| compound | space group | method | remark | result | observed |
|---|---|---|---|---|---|
| BaFeI4 | I-42m | DFT (r2SCAN) | the magnetic order is undecided | maximum atomic magnetic moment μ_max 3.44 μB; saturation magnetization 0.18 T; energy gain of the FM state over the most stable alternative spin configuration 0.0 meV per magnetic atom | - |
| Cs3MnAs2 | Ibam | r²SCAN+rVV10 | - | maximum atomic magnetic moment μ_max 3.92 μB; saturation magnetization 0.21 T; spin polarization ratio at the Fermi energy (absolute value) 100 %; energy gain of the FM state over the most stable alternative spin configuration 20 meV per magnetic atom | - |
| trigonal F6Fe2Na | P321 | r²SCAN+U | the magnetic order is undecided | maximum atomic magnetic moment μ_max 4.09 μB; saturation magnetization 0.10 T; energy gain of the FM state over the most stable alternative spin configuration -21 meV per magnetic atom | - |
| monoclinic AuI2O6 | P21/c | DFT (r2SCAN) | - | maximum atomic magnetic moment μ_max 0.44 μB; saturation magnetization 0.00 T; energy gain of the FM state over the most stable alternative spin configuration -56 meV per magnetic atom | - |
| Mn3CuC | Pm-3m | DFT-PBE | - | maximum atomic magnetic moment μ_max 2.34 μB; saturation magnetization 1.61 T; spin polarization ratio at the Fermi energy (absolute value) 75 %; energy gain of the FM state over the most stable alternative spin configuration 0.2 meV per magnetic atom | - |
| RbFeTe2 | Cccm | r²SCAN+rVV10 | - | maximum atomic magnetic moment μ_max 3.35 μB; saturation magnetization 0.00 T; energy gain of the FM state over the most stable alternative spin configuration -355.8 meV per magnetic atom | - |
| tetragonal B2Mn2W | P4/m | DFT (r2SCAN) | - | maximum atomic magnetic moment μ_max 2.64 μB; saturation magnetization 0.98 T; spin polarization ratio at the Fermi energy (absolute value) 3 %; energy gain of the FM state over the most stable alternative spin configuration 9 meV per magnetic atom | - |
| monoclinic Mn5O8 | C2/m | DFT (r2SCAN) | the magnetic order is undecided | maximum atomic magnetic moment μ_max 3.97 μB | ordered moment = 3.8 μB (for Mn, 9 K, neutron powder diffraction) |
| orthorhombic CuFeLu2O5 | Pmn21 | DFT (r2SCAN) | - | maximum atomic magnetic moment μ_max 3.71 μB; saturation magnetization 0.00 T; energy gain of the FM state over the most stable alternative spin configuration -226 meV per magnetic atom | - |
| tetragonal BiGd2Pd2 | P4/mbm | DFT (r2SCAN) | - | maximum atomic magnetic moment μ_max 7.08 μB; saturation magnetization 0.00 T; spin polarization ratio at the Fermi energy (absolute value) 0.0 %; energy gain of the FM state over the most stable alternative spin configuration -1 meV per magnetic atom | - |
| Sr2Fe2O5 | I4/mmm | r²SCAN+rVV10 | - | maximum atomic magnetic moment μ_max 3.41 μB; saturation magnetization 0.00 T; energy gain of the FM state over the most stable alternative spin configuration -290.9 meV per magnetic atom | Sr2Fe2O5 (Pnma): ordered moment = 4.5 μB (for Fe, 77 K) |
| tetragonal Co3CuS4 | I-42m | DFT (r2SCAN) | - | maximum atomic magnetic moment μ_max 2.15 μB; spin polarization ratio at the Fermi energy (absolute value) 82 %; energy gain of the FM state over the most stable alternative spin configuration -100 meV per magnetic atom | - |
| rhombohedral LaN6Sr3 | R3c | DFT (r2SCAN) | the magnetic order is undecided | maximum atomic magnetic moment μ_max 0.25 μB; saturation magnetization 0.23 T; spin polarization ratio at the Fermi energy (absolute value) 94 %; energy gain of the FM state over the most stable alternative spin configuration 1 meV per magnetic atom | - |
| monoclinic Eu2S4Si | P21 | DFT-PBE | - | maximum atomic magnetic moment μ_max 6.84 μB; saturation magnetization 0.97 T; energy gain of the FM state over the most stable alternative spin configuration 3 meV per magnetic atom | - |
| monoclinic GaKO6Ru2 | C2/m | r²SCAN+rVV10 | the magnetic order is undecided | maximum atomic magnetic moment μ_max 0.60 μB; saturation magnetization 0.16 T; spin polarization ratio at the Fermi energy (absolute value) 100 %; energy gain of the FM state over the most stable alternative spin configuration 0.0 meV per magnetic atom | - |
| rhombohedral MgO6Rb | R-3 | DFT (r2SCAN) | - | maximum atomic magnetic moment μ_max 0.32 μB; saturation magnetization 0.31 T; energy gain of the FM state over the most stable alternative spin configuration 2 meV per magnetic atom | - |